{"formula": "hexagonal Ca2Sn3O8", "sg": "P6_3mc", "case": "evaluated at temperature T = 600 K", "xc": "DFT-r2SCAN", "lattice thermal conductivity within one 100 nm grain (a) [W/(m K)]": 3.1, "lattice thermal conductivity within one 100 nm grain (b) [W/(m K)]": 3.1, "lattice thermal conductivity within one 100 nm grain (c) [W/(m K)]": 1.5}
{"formula": "orthorhombic Ru2Ir", "sg": "Cmcm", "xc": "DFT-r2SCAN", "density [g/cm³]": 15.92, "energy above competing phases [meV/atom]": -1, "cohesive energy [eV/atom]": 6.61, "states at Fermi level [per eV per atom]": 0.78}
{"formula": "orthorhombic Tm3B5O12", "sg": "Pmna", "case": "boron vacancy, 8i site, fractional coordinates 0.2, 0.47, 0.15, growth regime where this defect forms most readily", "xc": "r2SCAN with HSE06 band edges", "formation energy with Fermi level at valence band top (charge -3) [eV]": 11.44}
{"formula": "triclinic SrNi2O4", "sg": "P-1", "xc": "r2SCAN+U", "volume [Å³ per atom]": 12.0}
{"formula": "MgAg2SnSe4", "sg": "I-42m", "xc": "DFT-PBEsol", "lowest optical phonon at the zone centre (negative if imaginary) [cm⁻¹]": 30.15}
{"formula": "orthorhombic Ti2Ni3Pd3", "sg": "Pmmm", "xc": "DFT-r2SCAN", "reflectance (450 nm) [%]": 68, "reflectance (550 nm) [%]": 67, "reflectance (633 nm) [%]": 66, "reflectance (650 nm) [%]": 66}
{"formula": "SrCaSn", "sg": "Pnma", "case": "at 600 K", "xc": "DFT-r2SCAN", "lattice thermal conductivity [W/(m K)]": 1.0, "isotopically pure lattice thermal conductivity [W/(m K)]": 1.0, "lattice thermal conductivity in 100 nm grains [W/(m K)]": 0.85, "lattice thermal diffusivity [mm²/s]": 0.85, "isochoric heat capacity [MJ/(m³ K)]": 1.17, "heat capacity weighted anharmonic linewidth percent of frequency": 3.2}
{"formula": "monoclinic Sr6TeSe5", "sg": "C2/m", "case": "evaluated at temperature T = 600 K", "xc": "r2SCAN+rVV10", "frequency below which heat is carried (50%) [cm-1]": 54, "frequency below which heat is carried (90%) [cm-1]": 106}
{"formula": "Pnma Na2S5(011) on I-4 Cu2ZnSnS4(001)", "xc": "r2SCAN+rVV10", "shortest distance across [Å]": 2.08}
{"formula": "orthorhombic Sc11Mg9Co4", "sg": "Cmmm", "xc": "DFT-r2SCAN", "plasma frequency [eV]": 2.53, "rms Fermi velocity [×10⁵ m/s]": 2.73, "resistivity times mean free path [×10⁻¹⁶ Ω m²]": 23.4, "lowest plasma frequency [eV]": 2.27, "highest plasma frequency [eV]": 2.94, "resistivity times mean free path along best axis [×10⁻¹⁶ Ω m²]": 17.8}
{"formula": "cubic Y4ZnGa3", "sg": "Im-3m", "xc": "DFT-r2SCAN", "density [g/cm³]": 5.78, "energy above competing phases [meV/atom]": 68, "states at Fermi level [per eV per atom]": 0.45}
{"formula": "monoclinic manganese iodate", "sg": "P2_1", "xc": "DFT-HSE06", "electronic permittivity": 3.69, "refractive index": 1.92, "birefringence": 0.197, "reflectance below the gap": 0.100, "electronic polarisability [Å³ per formula unit]": 15.7}
{"formula": "orthorhombic ordered Ta0.5Nb0.5FeB", "sg": "Amm2", "xc": "DFT-r2SCAN", "states at Fermi level with spin-orbit coupling [per eV per atom]": 0.31, "cohesive energy with spin-orbit coupling [eV/atom]": 6.44}
{"formula": "wurtzite aluminium nitride", "case": "lithium–carbon defect pair (Li_Al–C_N)", "xc": "DFT-HSE06", "remark": "C_N–Li_Al(+3) can rearrange into a lower defect; C_N–Li_Al(+2) has rearranged away from the named sites; C_N–Li_Al can rearrange into a lower defect", "transition level above valence band (+3/+2) [eV]": 1.17, "transition level below conduction band (+3/+2) [eV]": 4.43}
{"formula": "rhombohedral MgBeZn2Te4", "sg": "R3m", "case": "-2.4% biaxial (10-10) strain at constant perpendicular cell length", "xc": "MACE-MPA-0 (machine-learned potential)", "lowest optical phonon at the zone centre (negative if imaginary) [cm⁻¹]": 28.07}
{"formula": "CuAu2PS4", "sg": "P1", "xc": "r2SCAN shifted to the HSE06 gap", "refractive index at 589 nm (at 7° from c)": 3.04, "refractive index at 589 nm (at 31° from b)": 3.13, "refractive index at 589 nm (at 45° from a)": 3.23}
{"formula": "Sr2Pd4Sn3Bi", "sg": "P-4m2", "xc": "DFT-r2SCAN", "unscreened plasma energy of free electrons [eV]": 4.55, "least unscreened plasma energy over polarisations [eV]": 2.85, "lowest plasmon [eV]": 11.51, "plasmonic quality −ε1/ε2 at 633 nm": 1.1, "sunlight absorbed by an opaque piece [%]": 34, "daylight through a 10 nm film [%]": 48}
{"formula": "cubic Ni3InN", "sg": "Pm-3m", "xc": "DFT-r2SCAN", "remark": "metallic, and in good metals electrons carry most of the heat", "electronic thermal conductivity by Wiedemann Franz at 300 K [W/(m K)]": 29, "bulk over shear modulus": 2.81, "longitudinal sound speed [km/s]": 5.78, "transverse sound speed [km/s]": 2.84, "mean sound speed [km/s]": 3.19, "Debye temperature [K]": 423, "minimum lattice thermal conductivity [W/(m K)]": 1.3}
{"formula": "hexagonal Y5In3", "sg": "P6_3/mcm", "xc": "DFT-r2SCAN", "colour CIELAB (L*)": 77, "colour CIELAB (a*)": 4, "colour CIELAB (b*)": 12, "colour CIELAB (C*)": 13}
{"formula": "high-pressure clinoenstatite (magnesium metasilicate)", "case": "+2% biaxial (100) strain at constant perpendicular cell length", "xc": "DFT-PBEsol", "onset of strong absorption (10 per μm) [eV]": 6.171, "reflectance at 589 nm [%]": 7.461, "refractive index at 589 nm": 1.752, "extinction coefficient at 589 nm": 0.000, "refractive index at 193 nm": 2.032, "extinction coefficient at 193 nm": 0.178, "measured": "unstrained MgSiO3 (enstatite): refractive index = 1.65 (approximate average index)"}
{"formula": "monoclinic Rb3IrF7", "sg": "Cm", "xc": "r2SCAN shifted to the HSE06 gap", "refractive index at 589 nm (at 23° from c)": 1.51, "refractive index at 589 nm (at 41° from a)": 1.55, "refractive index at 589 nm (along b)": 1.56}
{"formula": "cubic cerium(IV) oxide", "xc": "DFT-r2SCAN", "lowest optical phonon at the zone centre (negative if imaginary) [cm⁻¹]": 267.3, "mean electronic relative permittivity": 6.935, "long-wavelength refractive index (mean over directions)": 2.633, "birefringence (extraordinary less ordinary index)": 0.000, "measured": "electronic permittivity = 5.31 (single crystal, transmissivity and reflectivity), refractive index = 2.2 (fluorite, infrared)"}
{"formula": "monoclinic Y2Ti4Al3N3", "sg": "C2/c", "xc": "DFT-r2SCAN", "field gradient Vzz (Y) [×10²¹ V/m²]": 3.50, "field gradient's asymmetry (Y)": 0.51}
{"formula": "rhombohedral LaFeO3", "sg": "R-3c", "xc": "r2SCAN+U shifted to the HSE06 gap", "refractive index at 589 nm (across c)": 2.35, "refractive index at 589 nm (along c)": 2.28}
{"formula": "rhombohedral Ca2Ni15Zn2", "sg": "R-3m", "xc": "DFT-r2SCAN", "mean Bader charge (Ca) [e]": 1.37, "mean Bader charge (Ni) [e]": -0.22, "mean Bader charge (Zn) [e]": 0.30}
{"formula": "hexagonal ZrSSe", "sg": "P6_3mc", "xc": "rev-vdW-DF2", "electron effective mass [electron masses]": 0.62}
{"formula": "orthorhombic GaAlO3", "sg": "Pna2_1", "xc": "DFT-r2SCAN", "mean on site force constant (Ga) [N/m]": 356, "mean on site force constant (Al) [N/m]": 310, "mean on site force constant (O) [N/m]": 279}
{"formula": "orthorhombic Ni5PtCu10", "sg": "Cmmm", "xc": "MACE-MPA-0 (machine-learned potential)", "bulk modulus [GPa]": 152}
{"formula": "tetragonal Pd7SnP2", "sg": "I4/mmm", "xc": "DFT-r2SCAN", "mean Bader basin volume (Pd) [Å³]": 16.2, "mean Bader basin volume (Sn) [Å³]": 16.1, "mean Bader basin volume (P) [Å³]": 12.9}
{"formula": "hexagonal CaPt3B", "sg": "P-6m2", "xc": "DFT-HSE06", "density of states within about 0.2 eV of the Fermi level [states/eV per atom]": 0.113}
{"formula": "orthorhombic LiTlO", "sg": "Pmmn", "xc": "r2SCAN+rVV10", "mean Bader basin volume (Li) [Å³]": 2.9, "mean Bader basin volume (Tl) [Å³]": 29.2, "mean Bader basin volume (O) [Å³]": 16.7}
{"formula": "monoclinic Li5RhO4", "sg": "P2/m", "xc": "DFT-r2SCAN", "electron mass (along b) [m_e]": 3.2, "electron mass (at 8° from [101]) [m_e]": 4.2, "electron mass (at 4° from [10−1]) [m_e]": 6.1}